Simulation summary

We ran PET-OMat-S (machine-learned potential) on Co2Fe2NbZr (Imm2, no. 44) and found that its volume is 13.5 Å³ per atom.

When VP3O9 (vanadium(III) metaphosphate) (P212121, no. 19) is calculated with r2SCAN+U, the volume is 11.8 Å³ per atom. When VP3O9 (Cc) is measured, the volume is 12.14 Å³/atom (diffraction).